compound & space group & system & functional & remark & result & observed \\
\hline
monoclinic barium gold zinc nitride Ba6AuZn2N & P21/c & - & r²SCAN & - & number of 2p electrons per nitrogen atom in filled states 4.8; occupied N 2p band center relative to the Fermi level -1.96 eV & - \\
orthorhombic intermetallic Ag3InGa2 & Pmmn & - & r²SCAN & - & interband contribution to ε2 at 0.5 eV 83; interband contribution to ε2 at 0.75 eV 62; interband contribution to ε2 at 1 eV 49; interband contribution to ε2 at 1.25 eV 39; interband contribution to ε2 at 1.5 eV 31; interband contribution to ε2 at 2 eV 24 & - \\
orthorhombic intermetallic Y2ScNi & Imm2 & - & r²SCAN & - & enthalpy of formation -0.14 eV per atom & - \\
V4Ir5Ga & P4/mmm & - & r²SCAN & - & gallium electric field gradient (Vzz) -2.87 ×10²¹ V/m²; EFG asymmetry parameter η at the Ga site 0.00; abs(CQ) for Ga 11.9 MHz; maximum gallium nuclear quadrupole resonance (NQR) frequency 5.93 MHz & - \\
Sc4PdAu2Zn & R-3m & - & r²SCAN & - & single-crystal elastic constant C11 171 GPa; single-crystal elastic constant C12 83.6 GPa; single-crystal elastic constant C13 70.2 GPa; single-crystal elastic constant C33 181 GPa; single-crystal elastic constant C44 37.3 GPa; single-crystal elastic constant C14 -10.3 GPa & - \\
Ba6As3P & P21/c & - & r2SCAN+rVV10 & - & electron DOS effective mass 0.27 m_0; conduction-band effective DOS at 300 K 3.6e+18 cm^-3; energy separation between the two lowest conduction bands 0.71 eV; hole effective mass 1.8 m_0; density of states effective mass of holes 1.8 m_0; effective valence band density of states (300 K) 6.1e+19 cm^-3 & - \\
monoclinic Ti3Bi4O12 & - & V_O, 2a site at x = 0.57, y = 0.46, z = 0.67, growth conditions giving the lowest defect formation energy & r2SCAN with HSE06 band edges & further charges may be stable & formation energy (EF = Eg/2) 0.56 eV & - \\
W72Ti28 glass & - & - & r²SCAN & a learned potential made the glass; some cells are partly ordered; this method failed its lab check & total thermal conductivity κ_tot at 600 K 10.7 W/(m·K) & - \\
trigonal ordered Mg0.5Hg0.5S & P3m1 & - & r²SCAN & - & volume per atom 24.3 Å³/atom & - \\
monoclinic Ce6PSe3S2 & C2/m & - & r²SCAN & - & occupied Se 4p band center relative to the Fermi level -4.31 eV; number of 3p electrons per sulfur atom in filled states 4.5; occupied S 3p band center relative to the Fermi level -4.75 eV & - \\
tetragonal Rb2GeCl5Br & I4mm & - & GGA-PBEsol & - & ε∞ (isotropic average) 3.146; orientationally averaged refractive index in the long-wavelength limit 1.774 & - \\
infinite-layer CuSrO2 & - & under 4 GPa pressure & r²SCAN & - & a 3.878 Å; c lattice constant 3.390 Å; calculated density 5.966 g/cm3; average nearest-neighbor distance ⟨dNN⟩ 2.098 Å; shortest center-to-vertex distance in the O coordination polyhedron 1.939 Å; longest O–neighbour distance in the first coordination sphere 1.939 Å & CuSrO2 (Cmcm) at ambient pressure: density 5.32 g/cm³ (single crystal, X-ray density); CuSrO2 (P4/mmm) at ambient pressure: a = 3.926, c = 3.432 Å (powder) \\